First-principles data

We ran r2SCAN on MnSn2 [I4/mcm] and found that its plasma frequency is 3.93 eV, its rms Fermi velocity is 5.81 ×10⁵ m/s, its resistivity times mean free path is 19.7 ×10⁻¹⁶ Ω m², its lowest plasma frequency is 2.84 eV, its highest plasma frequency is 4.37 eV and its resistivity times mean free path along best axis is 15.7 ×10⁻¹⁶ Ω m².
We ran r2SCAN and r2SCAN+rVV10 on monoclinic C2H10As2N2O4 [C2/c] and found that its highest polar longitudinal frequency is 3127 cm-1.
When SrI2-type CaCl2 is calculated with r2SCAN, the volume is 25 Å³ per atom. Experiment gives CaCl2 (Pnnm) a volume of 28.09 Å³/atom (diffraction).
We ran r2SCAN on monoclinic CaMg11Rh [C2/m] and found that its interband ε2 (0.5 eV) is 134, its interband ε2 (0.75 eV) is 76, its interband ε2 (1 eV) is 42, its interband ε2 (1.25 eV) is 27, its interband ε2 (1.5 eV) is 20 and its interband ε2 (2 eV) is 14.
We ran r2SCAN on LiLa2NbO6 [P21/c] and found that its highest phonon frequency is 719 cm-1, its mean phonon frequency is 312 cm-1, its Debye temperature of the mean phonon frequency is 599 K, its widest phonon gap is 43 cm-1, its zero point energy is 58.1 meV/atom and its isochoric specific heat at 298 K is 0.425 J/(g K).
We ran r2SCAN on orthorhombic NiSnS [Pca2_1] and found that its interband ε2 (3 eV) is 18 and its interband ε2 (5 eV) is 9.2.
When Mn2AlB2 MAB phase [Cmmm] (ε_biax = +3% in the (001) plane, all other strains zero) is calculated with r2SCAN, the mean distance to the nearest neighbour is 2.038 Å, the shortest distance from B to its first shell of neighbours is 1.774 Å and the longest distance from B to its first shell of neighbours is 1.774 Å.
When holes in trigonal BaSr2O3 [P-3m1] is calculated with HSE06 + SOC, the Seebeck coefficient at 900 K (doping 1e+18 per cm³) is 905 μV/K, the Seebeck coefficient at 900 K (doping 1e+19 per cm³) is 707 μV/K, the Seebeck coefficient at 900 K (doping 1e+20 per cm³) is 509 μV/K and the Seebeck coefficient at 900 K (doping 1e+21 per cm³) is 312 μV/K.